formula & symmetry & case & theory & remark & result & expt. \\
\hline
TiCr₄Al & F-43m & - & DFT (r2SCAN) & - & N(E_F) 0.79 per eV per atom & - \\
ZB InP & - & O_P & hybrid DFT (HSE06) & - & (0/+1) thermodynamic transition level above the valence band edge 1.14 eV; (0/+1) thermodynamic transition level below the conduction band edge 0.21 eV & - \\
Ni₃P(110)/LuMg(110) stack & - & - & r2SCAN+rVV10 & - & work per unit area to separate the interface into two free surfaces 3.27 J m-2; minimum interfacial distance 2.55 Å; work function difference (Ni₃P minus LuMg) 0.979 eV & - \\
TiN(001) film on InP(001) substrate, Se on the P site at the interface & - & 0.72×10¹⁴/cm² & DFT (r2SCAN) & the Fermi level reaches a band edge; an idealized interface; this method failed its lab check on Si and Ge & change in the conduction-band Schottky barrier with dopant segregation (doped − undoped) 0.17 eV & - \\
L10 MnIr & P4/mmm & - & DFT (r2SCAN) & - & net magnetization 0.00 μB/atom & - \\
K₆Na₆Pt₆SbTe₁₁ & Cm & - & TM & - & highest spin moment of any atom 0.205 Bohr magnetons & - \\
Ca8Mg2In & Imm2 & - & DFT (r2SCAN) & - & spectral width of the hyperbolic regime 0.00 eV; average interband contribution to Im(ε) in the 800–2500 nm range 34 & - \\
CsMgSb & P4/nmm & 300 K & r2SCAN+rVV10 & - & upper cut-off frequency enclosing 50% of the integrated spectral thermal conductivity κ(ω) 35 1/cm; upper cut-off frequency enclosing 90% of the integrated spectral thermal conductivity κ(ω) 93 1/cm & - \\
Gd₅Si₃ & P6₃/mcm & - & rev-vdW-DF2 & - & net magnetization 4.61 μB/atom & - \\
CaMg₃Cu & Cmmm & - & DFT (r2SCAN) & - & L* value 91; a* coordinate in CIELAB color space 0.00; b* 2; C*_ab 2 & - \\
Mg₅Cu & C2/m & - & DFT (r2SCAN) & - & zz component of the Cu electric-field-gradient tensor in its principal axis system 0.60 ×10²¹ V/m²; EFG asymmetry (Cu) 0.56; absolute value of the nuclear quadrupole coupling constant of copper 3.17 MHz; highest zero-field quadrupole resonance frequency of the Cu nuclei 1.67 MHz & - \\
Re2O7 & P212121 & - & r2SCAN0 & - & formation enthalpy -1.50 eV per atom & formation enthalpy -1240.1 kJ/mol (298 K) \\
YFeAl₂ & Cmcm & - & DFT (r2SCAN) & - & modulus of rigidity (G) 52 GPa; Young's modulus of elasticity 129 GPa & - \\
Sr₃Cr₂MoO₉ & P-3m1 & - & r2SCAN + SOC & - & MAE per unit volume 0.035 MJ/m³; magnetic anisotropy ΔE 0.019 meV per magnetic atom & - \\
Rb₂NpBr₂Cl₄ & I4/mmm & - & r2SCAN+U & - & volume per atom 33.6 Å^3/atom & - \\
cubic PbTiO3 & Pm-3m & - & DFT (PBEsol) & - & volume per atom 12.1 Å^3/atom & PbTiO3 (P4mm): volume 12.68 Å³/atom (298 K, diffraction) \\
Ca₃Rh₄Sn₄ (211) surface & I-43m & - & DFT (r2SCAN) & - & E_surf 1.13 J m-2 & - \\
Mn3O4 & Pbcm & at 600 K & r2SCAN+U & - & lattice thermal conductivity along the a axis within a single 100 nm grain 2.3 W m⁻¹ K⁻¹; b-axis κ_ph within one 100 nm crystallite 2.0 W m⁻¹ K⁻¹; lattice thermal conductivity κ_L of an individual 100 nm crystallite along the c axis 2.4 W m⁻¹ K⁻¹ & - \\
Na₅SrCl₇ & Cmcm & - & DFT (r2SCAN) & - & E_hull 13 meV atom⁻¹; cohesive energy 3.51 eV per atom; crystal density 2.45 g/cm³ & - \\
ScRh₄Ge₆ & I-42m & - & DFT (r2SCAN) & - & interband imaginary permittivity ε″ at 3 eV 18; interband imaginary permittivity ε″ at 5 eV 12 & - \\
SrCu₂BS₄ & I-42m & - & DFT (r2SCAN) & - & interband imaginary permittivity ε″ at 3 eV 0.59; interband imaginary permittivity ε″ at 5 eV 6.5 & - \\
BaIn₂F₈ & C2/m & - & DFT (r2SCAN) & - & absolute value of the nuclear quadrupole coupling constant of indium 49.2 MHz; highest zero-field quadrupole resonance frequency of the In nuclei 8.15 MHz & - \\
Zr₂Ni₂Ga & P4/mbm & - & DFT (r2SCAN) & - & absolute value of the nuclear quadrupole coupling constant of nickel 25.7 MHz; highest zero-field quadrupole resonance frequency of the Ni nuclei 12.9 MHz; zz component of the Ga electric-field-gradient tensor in its principal axis system 6.34 ×10²¹ V/m²; EFG asymmetry (Ga) 0.00; absolute value of the nuclear quadrupole coupling constant of gallium 26.2 MHz; highest zero-field quadrupole resonance frequency of the Ga nuclei 13.1 MHz & - \\
double perovskite La₂MgGeO₆ & - & Al_Ge & r2SCAN with HSE06 band edges & - & (-1/0) thermodynamic transition level above the valence band edge 0.90 eV; (-1/0) thermodynamic transition level below the conduction band edge 5.10 eV & - \\
Fr₂CuBrCl₃ & I4mm & - & r2SCAN+rVV10 & - & ω_p 1.41 eV; square root of the mean-square Fermi velocity 4.51 ×10⁵ m/s; ρ_0λ product 112 ×10⁻¹⁶ Ω m²; ω_p,min 0.14 eV; maximum Drude plasma frequency 1.73 eV; resistivity–mean free path product along the best axis 74.8 ×10⁻¹⁶ Ω m² & - \\
Mg₂Zn₇ & R-3m & - & DFT (r2SCAN) & - & interband imaginary permittivity ε″ at 3 eV 13; interband imaginary permittivity ε″ at 5 eV 2.1 & - \\
CaCuScS3 & Cmcm & - & DFT (r2SCAN) & - & E_hull 2 meV atom⁻¹; cohesive energy 4.96 eV per atom; crystal density 3.58 g/cm³ & - \\
Sb3AsSe6 & P21/m & (10-1) surface, ending in Se over Sb, Se and Sb and, on the other side, ending in Se over As, Se and Sb & r2SCAN+rVV10 & - & mean E_surf 0.24 J m-2; mean tensile surface stress averaged over in-plane directions 0.2 N/m & - \\
Cr₂Mn₃C₂ & C2/c & - & DFT (r2SCAN) & - & elastic stiffness C46 -17.9 GPa & - \\
Ba₂CuNpS₅ & Cmc2₁ & - & r2SCAN+rVV10 & - & zz component of the Cu electric-field-gradient tensor in its principal axis system -1.99 ×10²¹ V/m²; EFG asymmetry (Cu) 0.54; absolute value of the nuclear quadrupole coupling constant of copper 10.6 MHz; highest zero-field quadrupole resonance frequency of the Cu nuclei 5.55 MHz & - \\
KNaGa₂Sb₈ (110) surface & Pmn2₁ & - & r2SCAN+rVV10 & - & E_surf 0.63 J m-2 & - \\
chalcopyrite CuBS₂ & - & Cr_Cu & r2SCAN with HSE06 band edges & - & 0–0 transition energy for electron capture starting from charge state +1 1.51 eV; E_rel (e⁻ capture at q = +1) 0.12 eV; mean phonon energy of the q → q − 1 electron-capture transition with q = +1 50 meV; S (Huang–Rhys, lower bound) for e⁻ capture at q = +1 2.3; classical barrier for electron capture by multiphonon emission at a center of charge +1 4.12 eV; emission maximum assuming radiative electron capture by a center of charge +1 1.39 eV & - \\